{"compound": "tetragonal Y2TaNbSi2", "space_group": "P-4m2", "method": "DFT-PBEsol", "phonon-limited resistivity at 300 K [μΩ cm]": 35.0}
{"compound": "tetragonal YVO4", "space_group": "I4_1/amd", "system": "interstitial H (H_i)", "method": "DFT-HSE06", "zero phonon line (hole capture at charge 0) [eV]": 3.16, "relaxation energy (hole capture at charge 0) [eV]": 1.20, "mean phonon energy (hole capture at charge 0) [meV]": 83, "lower bound on the Huang Rhys factor (hole capture at charge 0)": 14.4, "classical barrier to nonradiative capture (hole capture at charge 0) [eV]": 0.80, "emission peak if radiative (hole capture at charge 0) [eV]": 1.96}
{"compound": "trigonal Ba2FeIrO6", "space_group": "P-3m1", "method": "DFT-HSE06", "sizes of the largest moments within atomic spheres (Fe) [μB]": 4.01, "sizes of the largest moments within atomic spheres (Ir) [μB]": 0.98, "sizes of the largest moments within atomic spheres (O) [μB]": 0.24}
{"compound": "YZn2Al3", "space_group": "C2/m", "method": "DFT-r2SCAN", "field gradient Vzz (Y) [×10²¹ V/m²]": 1.75, "field gradient's asymmetry (Y)": 0.63}
{"compound": "Ba2BiScO5", "space_group": "Cmc21", "method": "DFT-r2SCAN", "density [g/cm³]": 6.61}
{"compound": "tetragonal Ba2MnGe2O7", "space_group": "P-42_1m", "method": "r2SCAN+U", "mean electron mass [m_e]": 0.44}
{"compound": "rhombohedral HgGa4As4S", "space_group": "R3m", "system": "antisite Ga on the Hg sublattice (Ga_Hg)", "method": "a hydrogen-like model (on r2SCAN's band mass)", "remark": "a hydrogen-like estimate", "defect's donor level by DD-RSH-CAM, below the conduction-band bottom [eV]": 0.00, "defect's deepest level by DD-RSH-CAM, from the nearer band edge [eV]": 0.00}
{"compound": "trigonal Pt2Al3", "space_group": "P-3m1", "system": "Zn dopant on a Pt site (Zn_Pt), x_Zn = 3.57%", "method": "DFT-HSE06", "density of states within about 0.4 eV of the Fermi level [states/eV per atom]": 0.143}
{"compound": "Ca3In2Sn", "space_group": "Cmmm", "method": "rev-vdW-DF2", "volume [Å³/atom]": 28.4}
{"compound": "tetragonal KNaPrTaO5", "space_group": "P4/nmm", "method": "DFT-r2SCAN", "mean phonon frequency (K) [cm-1]": 103, "mean phonon frequency (Na) [cm-1]": 229, "mean phonon frequency (Pr) [cm-1]": 139, "mean phonon frequency (Ta) [cm-1]": 190, "mean phonon frequency (O) [cm-1]": 417}
{"compound": "La6NiAl2", "space_group": "P-62m", "method": "DFT-r2SCAN", "energy of formation [eV/atom]": -0.24}
{"compound": "Ca7GeTe8F48", "space_group": "Imm2", "system": "(101) surface", "method": "DFT-r2SCAN", "surface energy [J/m2]": 0.23}
{"compound": "orthorhombic Rb5TaTl2As4", "space_group": "Pnma", "method": "DFT-HSE06", "calculated band gap [eV]": 2.09}
{"compound": "orthorhombic Rb4OTe", "space_group": "Cmcm", "method": "r2SCAN+rVV10", "mean Bader charge (Rb) [e]": 0.75, "mean Bader charge (O) [e]": -1.49, "mean Bader charge (Te) [e]": -1.49}
{"compound": "monoclinic LuY3O6", "space_group": "C2", "system": "Mg dopant on an Y site (Mg_Y), growth environment most conducive to this defect, lattice site 4c (0.0, 0.28, 0.25)", "method": "r2SCAN with HSE06 band edges", "formation energy with Fermi level in mid gap [eV]": 0.61}
{"compound": "rhombohedral Sc2Te3", "space_group": "R-3", "system": "holes", "method": "HSE06 + spin-orbit coupling", "Seebeck coefficient at 300 K (doping 1e+18 per cm³) [μV/K]": 342, "Seebeck coefficient at 300 K (doping 1e+19 per cm³) [μV/K]": 170, "Seebeck coefficient at 300 K (doping 1e+20 per cm³) [μV/K]": 55}
{"compound": "orthorhombic NaCdSb", "space_group": "Pnma", "method": "r2SCAN+rVV10", "elastic constant (C11) [GPa]": 58.4, "elastic constant (C12) [GPa]": 15.4, "elastic constant (C13) [GPa]": 23.0, "elastic constant (C22) [GPa]": 72.6, "elastic constant (C23) [GPa]": 32.7, "elastic constant (C33) [GPa]": 74.2}
{"compound": "orthorhombic CaCuF4", "space_group": "Cmc2_1", "method": "DFT-r2SCAN", "nearest neighbours (Cu–F) [Å]": 1.89, "nearest neighbours (Ca–F) [Å]": 2.29}
{"compound": "IrGa3", "space_group": "Cmcm", "method": "DFT-r2SCAN", "states at Fermi level with spin-orbit coupling [per eV per atom]": 0.31}
{"compound": "tetragonal ScPd2In4", "space_group": "P4/mmm", "system": "(101) surface, Sc termination above In", "method": "DFT-r2SCAN", "work function [eV]": 3.36}
{"compound": "C8H8O6Zn", "space_group": "C2/c", "method": "r2SCAN+rVV10", "mean electron mass [m_e]": 4.50}
{"compound": "monoclinic Sr2GaGeN", "space_group": "P2_1/m", "system": "at a temperature of 300 K", "method": "DFT-r2SCAN", "median speed (heat carriers along the worst direction) [km/s]": 1.7, "median lifetime (heat carriers along the worst direction) [ps]": 16}
{"compound": "Mn3GeTe", "space_group": "P4/nmm", "method": "r2SCAN+rVV10", "density [g/cm³]": 5.57, "energy above competing phases [meV/atom]": 47, "cohesive energy [eV/atom]": 3.69}
{"compound": "orthorhombic CsBr3", "space_group": "Pnma", "method": "r2SCAN+rVV10", "bulk modulus [GPa]": 12}
{"compound": "Sr5CaBr12", "space_group": "C2/m", "method": "r2SCAN+rVV10", "mean electron mass [m_e]": 0.36}
{"compound": "monoclinic NiTi2S4", "space_group": "C2/m", "system": "(20-1) surface, S termination above Ti", "method": "DFT-r2SCAN", "tensile surface stress averaged over directions [N/m]": 0.9}
{"compound": "orthorhombic Mn3Co4Al", "space_group": "Cmmm", "system": "+0.75% biaxial strain parallel to (001)", "method": "GAM", "net moment [μB/atom]": 1.71}
{"compound": "MgIn2N2", "space_group": "R-3m", "method": "DFT-r2SCAN", "rms displacement along one axis at 298 K (Mg) [Å]": 0.088, "rms displacement along one axis at 298 K (In) [Å]": 0.070, "rms displacement along one axis at 298 K (N) [Å]": 0.075}
{"compound": "orthorhombic Ge4Se3S", "space_group": "Pmn2_1", "method": "DFT-HSE06", "calculated band gap [eV]": 0.95, "measured": "GeS0.25Se0.75 (alloy, Pnma): band gap = 1.27 eV (nanostructure, diffuse reflectance)"}
{"compound": "orthorhombic Na2PtSe2", "space_group": "Cmc2_1", "method": "DFT-r2SCAN", "distance to the next valence band [eV]": 0.04}
{"compound": "hexagonal ErAgPb", "space_group": "P-62m", "system": "(11-20) surface", "method": "DFT-r2SCAN", "surface energy [J/m2]": 1.02}
{"compound": "orthorhombic CsCuAlF6", "space_group": "Pnma", "method": "r2SCAN+U", "field gradient Vzz (Cs) [×10²¹ V/m²]": 3.00, "field gradient's asymmetry (Cs)": 0.02, "quadrupole coupling size (Cs) [MHz]": 0.249, "highest NQR line (Cs) [MHz]": 0.053, "field gradient Vzz (Cu) [×10²¹ V/m²]": 29.8, "field gradient's asymmetry (Cu)": 0.07}